Simulation summary

crystal	space group	system	functional	remark	result	experimental value
pyrite-type NiSe2	Pa-3	-	PBE	-	unit-cell parameter a 5.937 Å	a = 5.96 Å (powder)
hexagonal rubidium nickel fluoride	P63/mmc, hexagonal	-	r2SCAN+U	-	Pugh ratio (K/G) 1.89; longitudinal sound velocity vL 4.97 km s⁻¹; vt 2.77 km s⁻¹; Debye sound velocity vD 3.08 km s⁻¹; Debye temperature (ΘD) 380 K; minimal lattice thermal conductivity (k_min) 1.0 W/m·K	Debye temperature = 325 K (single crystal, calorimetric, low temperature, lattice part after subtracting calculated spin-wave specific heat, ac calorimetry)
TiB/Si (111) stack	-	-	r2SCAN with HSE06 band edges	this method failed its lab check	ΦBn 0.38 eV; ΦBp 0.73 eV	-
orthorhombic Pd2AuBi2	Immm, orthorhombic	-	r2SCAN	-	interband imaginary permittivity ε″ at 0.5 eV 56; interband imaginary permittivity ε″ at 0.75 eV 47; interband imaginary permittivity ε″ at 1 eV 44; interband imaginary permittivity ε″ at 1.25 eV 40; interband imaginary permittivity ε″ at 1.5 eV 36; interband imaginary permittivity ε″ at 2 eV 23	-
tetragonal Sc4RuGa	P4/mmm, tetragonal	-	r2SCAN	-	electron occupation of the 3d subshell per scandium atom 1.8; Sc 3d-band center vs. EF (occupied states) -1.36 eV; electron occupation of the 4d subshell per ruthenium atom 7.5; Ru 4d-band center vs. EF (occupied states) -2.03 eV; electron occupation of the 4s subshell per gallium atom 1.3; Ga 4s-band center vs. EF (occupied states) -6.40 eV	-
MnNi2InN	P4/mmm	-	r2SCAN	-	interband imaginary permittivity ε″ at 0.5 eV 26; interband imaginary permittivity ε″ at 0.75 eV 26; interband imaginary permittivity ε″ at 1 eV 27; interband imaginary permittivity ε″ at 1.25 eV 22; interband imaginary permittivity ε″ at 1.5 eV 20; interband imaginary permittivity ε″ at 2 eV 15	-
orthorhombic Mg3PdAu	Cmcm, orthorhombic	(010) facet, slab thickness = 7.9 Å	TM	doubtful	DOS within ~0.2 eV of EF 0.298 states/eV per atom	-
cubic LiScNiSi	F-43m, cubic	-1.2% (001) biaxial strain	HSE06	-	lowest optical phonon frequency at Γ (imaginary shown as negative) 216.9 cm⁻¹	-
rhombohedral HfZrCN	R3m, rhombohedral	-	r2SCAN	-	EFG asymmetry parameter η at the C site 0.00; zz component of the N electric-field-gradient tensor in its principal axis system -0.45 ×10²¹ V/m²; EFG asymmetry parameter η at the N site 0.00; abs(CQ) for N 0.220 MHz; highest-frequency N NQR line 0.165 MHz	-
Fm-3m HoN(100) on F-43m GaAs(110)	-	-	r2SCAN+rVV10 with HSE06 band edges	4f levels left out	valence band discontinuity ΔEv (positive if higher in the film) 0.0928 eV; conduction band discontinuity ΔEc (positive if higher in the film) -0.384 eV	-
Sr2Cu2ThS5	C2/m	-	HSE06	-	minimum site-exchange energy of two unlike atoms 0.87 eV	-
Zr2AlC MAX phase	P63/mmc, hexagonal	-	HSE06	-	elastic stiffness c33 248.0 GPa; elastic stiffness c44 101.4 GPa; VRH Poisson's ratio 0.192; longitudinal wave speed cL in a polycrystal 7.173 km s⁻¹; isotropic aggregate VS 4.429 km s⁻¹; ΘD (elastic) 563.1 K	-